Ni3Ag2PtCu9 (space group Cm) by PET-OMat-S (machine-learned potential) → bulk modulus 148 GPa
RbKOsCl6 (space group P312) by r2SCAN+rVV10 shifted to the HSE06 gap → refractive index at 589 nm (across c) 1.81, refractive index at 589 nm (along c) 1.84
BaNb2O3(PO4)2 (space group R-3m) by HSE06 → calculated band gap 3.51 eV; vs experiment: band gap = 3.55 eV (powder, UV/Vis spectroscopy)
yavapaiite-type BaGe(PO4)2, holes by HSE06+SOC → highest power factor over relaxation time (300 K) 15 ×10¹⁰ W/(m K² s), highest power factor over relaxation time (600 K) 26 ×10¹⁰ W/(m K² s), highest power factor over relaxation time (900 K) 32 ×10¹⁰ W/(m K² s)
Cs2NaTlF6 (space group Fm-3m) by GAM (remark: without LO-TO splitting) → highest zone-center phonon frequency 415 cm-1
Sr2PoO4 (space group Pbam) by r2SCAN shifted to the HSE06 gap+SOC → refractive index at long wavelengths 2.22, electronic permittivity 4.95, refractive index at 589 nm 2.38, birefringence at long wavelengths 0.122, birefringence at 589 nm 0.117, onset of direct absorption at 1 per μm 2.52 eV
Hg2Mg4S3Se3 (space group P3m1) by PBEsol → elastic Debye temperature 211.6 K
Sc2S3 (space group C2/m) by r2SCAN → mean phonon frequency (Sc) 210 cm-1, mean phonon frequency (S) 242 cm-1
BiScO4 (space group Cmmm) by r2SCAN → rms displacement at 298 K (O, a) 0.088 Å, rms displacement at 298 K (O, b) 0.089 Å, rms displacement at 298 K (O, c) 0.071 Å
Fe3Cu4 (space group R3) by r2SCAN → density of states within about 0.2 eV of the Fermi level 0.619 states/eV per atom, spin polarisation near the Fermi level -52.71 %, largest spin moment on one atom 2.933 μB
LiGeB6 (space group Cmce) by r2SCAN → volume 9.0 Å³/atom
Zn2Ge2Sb3As (space group C2), gap: G0W0, wavelength: 365, period: 100, width: 30, height: 150 by Meep, on r2SCAN with the gap of G₀W₀@r2SCAN → wire-grid extinction ratio at 365 nm 39.8 dB, wire-grid transmittance at 365 nm 61 %
Sm2OSeF2 (space group P63/m), temp. 300 K by r2SCAN → median speed (heat carriers along the best direction) 1.6 km/s, median lifetime (heat carriers along the best direction) 8.6 ps
CsGa3S5 (space group P21/c) by r2SCAN+rVV10 → energy above hull 0.0 meV/atom, cohesive energy 3.86 eV/atom, density 3.57 g/cm³
ScMnBr5 (space group C2/c) by HISS → calculated band gap 4.59 eV
rutile VO2 (space group P42/mnm), sheared by +3% between the [001] and [100] axes by r2SCAN → density of states within about 0.2 eV of the Fermi level 0.458 states/eV per atom, spin polarisation near the Fermi level 100 %, largest spin moment on one atom 0.955 μB, energy relative to the unstrained cell 3.601 meV/atom, shear stress 3.903 GPa
sphalerite-type CdTe, Ag_Cd-As_Te pair by r2SCAN → transition level above valence band (-1/-2) 0.77 eV
Ga2TeS4 (space group I4/m), O on S's site, in the growth that favours it most by r2SCAN+rVV10 with HSE06 band edges (remark: further charges may be stable) → formation energy with Fermi level at valence band top (charge +1) 0.95 eV, formation energy with Fermi level at valence band top (charge 0) 0.99 eV
Sc3C4 (space group P4/mnc), temp. 600 K by r2SCAN (remark: metallic, and in good metals electrons carry most of the heat; the lattice part leaves out scattering by electrons, so may be too high) → lattice thermal conductivity within one 100 nm grain (a) 3.6 W/(m K), lattice thermal conductivity within one 100 nm grain (b) 3.6 W/(m K), lattice thermal conductivity within one 100 nm grain (c) 2.3 W/(m K)
V2B3 (space group Cmcm), at 300 K by r2SCAN → median free path (heat carriers) 360 nm, median speed (heat carriers) 6.2 km/s, median lifetime (heat carriers) 59 ps
CsRbSe (space group F-43m) by LDA → calculated smallest direct gap 2.309 eV
KInO2 (space group R-3m) by r2SCAN → formation energy -1.82 eV/atom
ZrBi (space group Cmcm), Zr 3d core level, reference: zirconium, in space group 194 by r2SCAN → binding energy from the Fermi level 179.18 eV, binding energy shift 0.38 eV, initial state part of the shift 0.50 eV, screening part of the shift -0.11 eV
body-centered cubic Mo(110) on top of thortveitite-type Lu2Si2O7(010), coincidence cell 2 by r2SCAN+rVV10 (remark: this method failed a lab check: work of separation) → work of separation 1.33 J/m²